DFT results

When I₄PbV in No. 12 is calculated with r²SCAN+U+rVV10, the hull distance is 33 meV atom⁻¹, the calculated density is 5.59 g/cm3 and the energy of formation including the spin-orbit interaction is -0.667 eV atom⁻¹. We ran HSE06 hybrid DFT on FeNiPt₆ in No. 123 and found that its calculated band gap is 0.00 eV. When BaHf4(PO4)6 in R-3 (at 300 K) is calculated with r2SCAN meta-GGA, the phonon thermal conductivity in the c direction inside one 100 nm grain is 1.0 W/(m K). When BiITe on PtSeS is calculated with HSE06 with r²SCAN's spin-orbit shift, the calculated band gap of PtSeS is 2.11 eV and the calculated band gap of BiITe is 1.17 eV. When a neutral Zn vacancy in Zn2SnO4 in Cmmm (Zn-rich) is calculated with r2SCAN meta-GGA (remark: Another defect let the crystal relax to a form that is 15 meV per atom lower, so the crystal is unstable at 0 K, and these numbers are for the undistorted form), the energy of formation with atoms fixed at their unrelaxed positions is 6.44 eV and the total magnetic moment change ΔM is 0.1 Bohr magnetons. When SSb₂Sc₃ in No. 164 is calculated with r2SCAN meta-GGA, the formation energy from the elements is -1.42 eV atom⁻¹. When Au₃La₂Si in No. 25 is calculated with r2SCAN meta-GGA, the shear modulus μ is 22.1 GPa, the elastic modulus (E) is 61.0 GPa, the Poisson ratio is 0.38, the calculated density is 10.4 g/cm3, the bulk modulus B is 72.3 GPa and the universal anisotropy is 1.7. When Ba₅Bi₅Ga₂ in No. 12 is calculated with r²SCAN+rVV10, the DOS at E_F with SOC is 0.41 per eV per atom. We ran the RPA on parting layers (on PBEsol's orbitals, with r²SCAN+rVV10's spacing and relaxation) on NaPSn in No. 186 and found that its RPA interlayer binding energy is 65.2 meV/Å^2. We ran r2SCAN meta-GGA on AsLaNZn in No. 160 and found that its CIELAB lightness L* is 59, its redness (a*) is 18, its yellowness (b*) is 27 and its chroma (C*_ab) is 32. We ran r²SCAN+rVV10 on AgAl₅Se₈ in No. 111 (T = 600 K) and found that its median group velocity of heat-carrying phonons along the direction of highest thermal conductivity is 1.4 km s⁻¹ and its median relaxation time τ of the heat carriers in the direction of maximum thermal conductivity is 4.4 ps. We ran optB88-vdW on Nb₂Ni in No. 140 and found that its electronic DOS in a window of about ±0.2 eV centered on the Fermi energy is 1.232 states/eV per atom. We ran r²SCAN with HSE06 band edges on Zn-site Li (Li_{Zn}) in CdS₄Zn₃ in No. 215 (remark: further charges may be stable) and found that its ε(0/1-) − E_v is 0.26 eV and its E_c − ε(0/1-) is 2.68 eV. We ran r2SCAN meta-GGA on a (001)-oriented MnSi₂Ti surface in No. 55 and found that its surface energy per unit area is 1.97 J/m2. We ran r2SCAN meta-GGA on AsNNi₂Y in No. 63 and found that its 450 nm reflectance is 36 %, its 550 nm reflectance is 38 %, its 633 nm reflectance is 48 % and its 650 nm reflectance is 50 %. We ran r²SCAN+rVV10 on Zr3Al3C5 in P63/mmc (wavelength: 690, thickness: 10) and found that its minimum principal-axis plasma energy ħω_p,min is 0.54 eV, its intermediate-to-maximum principal plasma frequency ratio is 1, its energy width ΔE of the transparent range above the lowest plasmon resonance is 0.13 eV, its reflectance R at λ = 690 nm is 42 %, its plasmonic quality factor −ε_1/ε_2 at 690 nm is 0.00 and its perceptual lightness L* is 59. We ran r2SCAN meta-GGA on BaCuGa in No. 198 and found that its imaginary dielectric function ε_2 (interband only) at 3 eV is 8.0 and its imaginary dielectric function ε_2 (interband only) at 5 eV is 3.1. We ran r²SCAN+rVV10 on cubic antiperovskite BrK₃O (remark: has imaginary modes) and found that its lowest phonon frequency ω_min (imaginary shown as negative) is -21 cm^-1, its phonon cutoff frequency is 346 cm^-1 and its highest LO phonon frequency at Γ is 346 cm^-1. When C13H10N4S5 in C2 is calculated with r²SCAN+D3(BJ), the atomic volume is 12.2 Å³ per atom. We ran r²SCAN+rVV10 on AsSb in No. 225 and found that its atomic volume is 24.2 Å³ per atom. Experimentally, AsSb (R-3m) has a volume of 25.35 Å³/atom (diffraction). When beta-zinc molybdenum oxide is calculated with r²SCAN+U, the surface V_O formation energy is 3.84 eV. When KLiSe in No. 129 is calculated with PET-MAD-S 1.6 (machine-learned potential), the elastic stiffness constant C44 is 14.04 GPa, the VRH Poisson's ratio is 0.239, the polycrystalline longitudinal sound velocity is 4.047 km s⁻¹, the isotropic aggregate V_S is 2.371 km s⁻¹ and the θ_D^el is 269.7 K. When Co₂NiRuSi₈ in No. 123 (+1% biaxial strain parallel to (001)) is calculated with r2SCAN meta-GGA, the perpendicular strain ε_⊥ along the (001) normal is -1.651 %. We ran HSE06 hybrid DFT on Ir₃Nb₂ in No. 71 and found that its lowest optical-branch frequency at the BZ center (negative for an imaginary mode) is 93.28 cm^-1.